First-principles data

1. AgInS<sub>2</sub>(101) (I-42d)/MoSe<sub>2</sub>(0001) (P6<sub>3</sub>/mmc) interface: r2SCAN+rVV10 with HSE06 band edges valence band offset ΔE<sub>v</sub> (positive if lower in MoSe<sub>2</sub>) -0.66 eV, conduction band offset ΔE<sub>c</sub> (positive if lower in MoSe<sub>2</sub>) -0.61 eV
2. Au<sub>2</sub>LaMgZn<sub>2</sub> (space group C2/m): mBEEF formation energy from the elements -0.69 eV/atom
3. CaCdSe<sub>2</sub> (space group P-4m2): r2SCAN+rVV10 smallest splitting between the lowest and next conduction bands near the conduction band minimum 1.39 eV, minimum directional electron effective mass 0.21 m₀, maximum directional electron effective mass 0.26 m₀, abs(E<sub>c</sub>↑ − E<sub>c</sub>↓) 0.00 eV, CB to CB+1 separation ΔE at the CBM k-point 1.45 eV, minimum VB1–VB2 splitting over states near the VBM 0.00 eV
4. C<sub>5</sub>H<sub>6</sub>N<sub>3</sub>NaO<sub>7</sub> (space group P2<sub>1</sub>/m): r2SCAN+rVV10 m<sub>h</sub>* along b 3.5 m₀, effective hole mass m<sub>h</sub> parallel to [10−1] 7.1 m₀
5. Mo<sub>2</sub>OsTe<sub>4</sub> (space group P-1): PET-OMat-S (machine-learned potential) lowest ω<sub>opt</sub>(Γ) (< 0 if imaginary) 63.73 1/cm
6. AuGa<sub>4</sub>In (space group C2/m): r²SCAN interband contribution to ε<sub>2</sub> at 0.5 eV 191, interband contribution to ε<sub>2</sub> at 0.75 eV 116, interband contribution to ε<sub>2</sub> at 1 eV 85, interband contribution to ε<sub>2</sub> at 1.25 eV 60, interband contribution to ε<sub>2</sub> at 1.5 eV 45, interband contribution to ε<sub>2</sub> at 2 eV 24
7. galena (PbS) (space group Fm-3m), pair of Pb_S and S_Pb antisite defects, charge: 0: r2SCAN+rVV10 close anti-site pair energy 4.54 eV
8. BaCuCrS3 (space group P21/m): r²SCAN magnitude of the Cu quadrupole coupling constant 5.08 MHz, maximum copper nuclear quadrupole resonance (NQR) frequency 2.54 MHz, EFG V<sub>zz</sub> (Cr) -2.48 ×10²¹ V/m², EFG asymmetry parameter η at the Cr site 0.52, magnitude of the Cr quadrupole coupling constant 9.01 MHz, maximum chromium nuclear quadrupole resonance (NQR) frequency 4.70 MHz
9. Cd<sub>2</sub>MgSe<sub>5</sub>Sn<sub>2</sub> (space group R3m): GGA-PBEsol (remark: without LO-TO splitting) top zone-centre optical mode 242 1/cm
10. BiBr<sub>6</sub>RbSn (space group P312): r2SCAN+rVV10 electron mass m* in the basal (ab) plane 0.59 m₀, electron effective mass along c 1.3 m₀
11. o-N<sub>4</sub>Zr<sub>3</sub>: r²SCAN volume per atom 11.8 Å^3/atom [measured: N4Zr3 (I-43d): volume = 10.94 Å³/atom (diffraction)]
12. Rb2Pb2Te2Se (space group C2/m): r2SCAN+rVV10 hull distance 76 meV/atom, cohesive energy 3.01 eV/atom, D<sub>calc</sub> 5.19 g/cc, ΔE<sub>f</sub> with SOC -0.744 eV/atom
13. NaS<sub>2</sub>Zr (space group R-3m): r²SCAN real part of the relative permittivity at 633 nm 2.9, ε″(633 nm) 0.39
14. CaBO2(OH) (space group P21/c): r²SCAN hull distance 0.0 meV/atom, cohesive energy 5.76 eV/atom, D<sub>calc</sub> 2.61 g/cc
15. ordered SrGe<sub>0.5</sub>Si<sub>0.5</sub> (space group Amm2): r²SCAN interband contribution to ε<sub>2</sub> at 3 eV 13, interband contribution to ε<sub>2</sub> at 5 eV 6.1
16. LiCoRhF6 (space group P42nm): r2SCAN+U shifted to the HSE06 gap n<sub>o</sub>(589 nm) 1.67, index of refraction along c at a wavelength of 589 nm 1.72